Compound; Symmetry; System; Functional; Remark; Result; experiment
V5SiB2 T2 phase; -; (1 1 0) slab, outermost layer 2 V, subsurface V2Si2 and, on the other side, outermost layer B, subsurface V4B2; r2SCAN; -; "average surface energy of the two slab faces 3.41 J m⁻²; average isotropic surface stress (positive = tensile) 1.7 N/m"; -
MgRhZn; Amm2; +3% biaxial strain in the (100) plane, other dimensions held; r2SCAN; -; lowest q = 0 optical phonon frequency ν_opt (minus sign if imaginary) 72.40 cm^-1; -
HoBi; Fm-3m; electrons; HSE06; -; "absolute Seebeck coefficient S(T = 300 K) at doping level N = 1e+18 cm⁻³ -5 μV K⁻¹; absolute Seebeck coefficient S(T = 300 K) at doping level N = 1e+19 cm⁻³ -5 μV K⁻¹; absolute Seebeck coefficient S(T = 300 K) at doping level N = 1e+20 cm⁻³ -5 μV K⁻¹; absolute Seebeck coefficient S(T = 300 K) at doping level N = 1e+21 cm⁻³ -8 μV K⁻¹"; -
RhNi; P4/mmm; -; MVS; -; "density of states within about 0.2 eV of the Fermi energy 1.665 states/eV per atom; Fermi velocity averaged over the Fermi surface 3.196 10⁵ m/s"; -
NpBrCl4; P-1; -; r²SCAN+rVV10; -; "Np magnetic moment 2.17 μ_B; Br magnetic moment -0.08 μ_B"; -
TmWO4Cl; P-1; -; r2SCAN; -; "number of electrons in occupied 5d states per Tm atom 1.1; normalized first moment of the occupied Tm 5d projected density of states about the VBM -3.24 eV; number of electrons in occupied 5d states per W atom 3.1; normalized first moment of the occupied W 5d projected density of states about the VBM -4.47 eV; number of electrons in occupied 2p states per O atom 4.8; normalized first moment of the occupied O 2p projected density of states about the VBM -2.93 eV"; -
Sc6InGa5; Immm; -; r2SCAN; -; "absorption cross section per unit volume of a small sphere in water from 400 to 700 nm 13 μm²/μm³; absorption cross section per unit volume of a small sphere in water from 700 to 1350 nm 3.5 μm²/μm³"; -
YSc5Rh4; P4/mmm; -; r2SCAN; -; ΔH_f -0.82 eV/atom; -
LaFeO3 perovskite; Pnma; -; PBEsol; -; volume 11.1 Å³ per atom; volume = 12.11 Å³/atom (diffraction)
BaRuSbO6; P312; -; r2SCAN; -; "energy above hull (E_hull) 26 meV atom⁻¹; E_coh 4.95 eV/atom; mass density 5.44 g/cc; ΔE_f with SOC -1.840 eV/atom"; -
La4SnAsTe2; P2/m; -; r²SCAN+rVV10; -; "occupied Sn 5p band center relative to the Fermi level -1.30 eV; number of electrons in occupied 4s states per As atom 1.5; occupied As 4s band center relative to the Fermi level -10.47 eV; number of electrons in occupied 4p states per As atom 3.8; occupied As 4p band center relative to the Fermi level -2.47 eV; number of electrons in occupied 5s states per Te atom 1.6"; -
Na3MoCl6; P-31c; neutral Cl vacancy, 40-atom supercell, elemental reference states; HSE06; doubtful: it includes the strain energy of another functional's geometry; formation enthalpy 3.32 eV; -
SmScSe3; Cmcm; -; r2SCAN; -; volume 24.2 Å³ per atom; -
BaAs2Te2Se6; P-1; -; r²SCAN+rVV10; -; "normalized first moment of the occupied Te 5s projected density of states about the VBM -11.41 eV; number of electrons in occupied 5p states per Te atom 3.7; normalized first moment of the occupied Te 5p projected density of states about the VBM -3.65 eV; number of electrons in occupied 4p states per Se atom 4.5; normalized first moment of the occupied Se 4p projected density of states about the VBM -2.59 eV"; -
ML molybdenum ditelluride on a vanadium disulfide electrode; -; -; r²SCAN+rVV10; -; "work of adhesion W_adh for rigid separation 0.343 J m⁻²; interfacial separation d_int 3.44 angstrom; contact work function 5.68 eV; ΔE_vac on adding the sheet -0.659 eV"; -
LaVO4; I41/a; 600 K; r2SCAN; -; "ω at 50% κ_ph accumulation 69 cm^-1; ω at 90% κ_ph accumulation 334 cm^-1"; -
TaIrTe4; Cm; -; r²SCAN+rVV10; -; worst-axis ρ_0λ 458 ×10⁻¹⁶ Ω m²; -
pyrochlore Lu2V2O7; -; -; Boltzmann equation in r²SCAN+U; -; r2SCAN+U BTE mode-averaged phonon linewidth normalized by frequency at 300 K 13.33 %; -
SrCoRuO6; P312; (11-22) surface, ending in O over 2 O, from the bulk band edges; r²SCAN+U; -; VBM depth below vacuum 6.38 eV; -
FrMnSe2; C2/c; -; r²SCAN+rVV10; -; ΔH_f -1.05 eV/atom; -
ruthenium diboride (100) [Pmmn]/alumina(0001) [R-3c] junction; -; -; r²SCAN+rVV10; this method failed a lab check: work of separation; work of separation 1.19 J m⁻²; -
CaIrSi2; Cmcm; -; r2SCAN; -; "absorption cross section per unit volume of a small sphere in water from 400 to 700 nm 22 μm²/μm³; absorption cross section per unit volume of a small sphere in water from 700 to 1350 nm 7.5 μm²/μm³"; -
Fe2PdB2; P4/mbm; -; PBEsol; -; "density of states within about 0.4 eV of the Fermi energy 0.725 states/eV per atom; electron spin polarization in an energy window around E_F -27.47 %; polycrystalline shear modulus in the Voigt-Reuss-Hill approximation 93.09 GPa; VRH-averaged elastic modulus E 247.7 GPa; C11 365.7 GPa; C12 206.3 GPa"; -
Zn3V2O8; Cmce; temperature: 300; HSE06; -; "lattice thermal conductivity along the most conductive direction at 300 K from the Boltzmann transport equation with HSE06 2.97 W/(m K); isotopically pure mean κ_L at 300 K (HSE06, BTE) 2.52 W/(m K); τ_4ph⁻¹/τ_tot⁻¹ for heat-carrying phonons at T = 300 K (HSE06, Boltzmann equation) 11.9 %; MFP below which phonons contribute 50% of κ_lat at 300 K (HSE06, BTE) 23.0 nm; κ_L along a at 300 K (HSE06, BTE) 2.11 W/(m K); HSE06 phonon thermal conductivity in the b direction at 300 K from Boltzmann transport theory 2.47 W/(m K)"; -